{"compound": "Ca2CoO4", "space_group": "P21/c", "method": "r2SCAN+U", "maximum sphere-projected spin moment [μ_B]": 2.94, "energy of the lowest competing magnetic order relative to the lowest altermagnetic order [meV per magnetic atom]": -6.3}
{"compound": "LaMg₂Co", "space_group": "Cmcm, no. 63", "method": "r2SCAN", "maximum sphere-projected spin moment [μ_B]": 1.55}
{"compound": "ScCo₄P₂", "space_group": "P4₂/mnm, no. 136", "method": "r2SCAN", "maximum sphere-projected spin moment [μ_B]": 1.08, "average spin splitting in the highest 1 eV of occupied states [eV]": 0.019, "average spin splitting within 1 eV above the conduction band minimum [eV]": 0.028, "maximum spin polarisation of the current [%]": 0.0, "energy of the lowest competing magnetic order relative to the lowest altermagnetic order [meV per magnetic atom]": 17}
{"compound": "RbPdUS₃", "space_group": "Cmcm, no. 63", "method": "r2SCAN+rVV10", "maximum sphere-projected spin moment [μ_B]": 1.43}
{"compound": "MnInZrSe₃", "space_group": "Cmcm, no. 63", "method": "r2SCAN", "maximum sphere-projected spin moment [μ_B]": 3.91}
{"compound": "Sr7Ru4O19", "space_group": "C2/m", "method": "r2SCAN", "maximum sphere-projected spin moment [μ_B]": 1.12}
{"compound": "CrRh₆Ir", "space_group": "P4/mmm, no. 123", "method": "r2SCAN", "maximum sphere-projected spin moment [μ_B]": 2.78}
{"compound": "CrUSe₄", "space_group": "P2/m, no. 10", "method": "r2SCAN+rVV10", "maximum sphere-projected spin moment [μ_B]": 2.88}
{"compound": "Mn₂(HPO₃)F₂", "space_group": "Pnma, no. 62", "method": "r2SCAN+U", "maximum sphere-projected spin moment [μ_B]": 4.26, "average spin splitting in the highest 1 eV of occupied states [eV]": 0.005, "average spin splitting within 1 eV above the conduction band minimum [eV]": 0.010, "energy of the lowest competing magnetic order relative to the lowest altermagnetic order [meV per magnetic atom]": 1.2}
{"compound": "ordered VI₀.₅Br₂.₅", "space_group": "P1, no. 1", "method": "r2SCAN+U+rVV10", "maximum sphere-projected spin moment [μ_B]": 1.82}
{"compound": "MgMo₂O₂(PO₄)₂", "space_group": "P1, no. 1", "method": "r2SCAN+U", "maximum sphere-projected spin moment [μ_B]": 1.46}
{"compound": "Nb₃V₄Sn₂", "space_group": "P3̄m1, no. 164", "method": "r2SCAN", "maximum sphere-projected spin moment [μ_B]": 2.03}
{"compound": "Nb₂VO₆", "space_group": "P4₂/mnm, no. 136", "method": "r2SCAN+U", "maximum sphere-projected spin moment [μ_B]": 2.04, "energy of the lowest competing magnetic order relative to the lowest altermagnetic order [meV per magnetic atom]": -11}
{"compound": "Fr₂NiVS₄", "space_group": "Fddd, no. 70", "method": "r2SCAN+rVV10", "maximum sphere-projected spin moment [μ_B]": 0.77}
{"compound": "MnSb2O6", "space_group": "P-31m", "method": "r2SCAN+U", "maximum sphere-projected spin moment [μ_B]": 4.37, "observed": "MnSb2O6 (P321): ordered moment = 4.12 μB (for Mn, 6 K, neutron powder diffraction)"}
{"compound": "NbMoS₄", "space_group": "P6̄m2, no. 187", "method": "r2SCAN+rVV10", "maximum sphere-projected spin moment [μ_B]": 0.38}
{"compound": "RbCrP₂Se₇", "space_group": "C2, no. 5", "method": "r2SCAN+rVV10", "maximum sphere-projected spin moment [μ_B]": 2.85}
{"compound": "Ag₂MnSiS₄", "space_group": "I4̄2m, no. 121", "method": "r2SCAN", "maximum sphere-projected spin moment [μ_B]": 4.23}
{"compound": "MnNi₂Ir", "space_group": "I4̄m2, no. 119", "method": "r2SCAN", "maximum sphere-projected spin moment [μ_B]": 3.39}
{"compound": "Ba₃AgRu₂O₉", "space_group": "P3̄m1, no. 164", "method": "r2SCAN", "maximum sphere-projected spin moment [μ_B]": 1.23}
{"compound": "Tl₃FeCl₅", "space_group": "I422, no. 97", "method": "r2SCAN+U+rVV10", "maximum sphere-projected spin moment [μ_B]": 3.49, "average spin splitting in the highest 1 eV of occupied states [eV]": 0.010, "average spin splitting within 1 eV above the conduction band minimum [eV]": 0.008, "energy of the lowest competing magnetic order relative to the lowest altermagnetic order [meV per magnetic atom]": 0.3}
{"compound": "Ra₂UZrO₆", "space_group": "Fm3̄m, no. 225", "method": "r2SCAN+U", "maximum sphere-projected spin moment [μ_B]": 1.66}
{"compound": "CrP₃O₉", "space_group": "P6̄c2, no. 188", "method": "r2SCAN+U", "maximum sphere-projected spin moment [μ_B]": 2.43, "energy of the lowest competing magnetic order relative to the lowest altermagnetic order [meV per magnetic atom]": -0.3}
{"compound": "K₄Ni₃O₆", "space_group": "P1, no. 1", "method": "r2SCAN+U", "maximum sphere-projected spin moment [μ_B]": 0.79}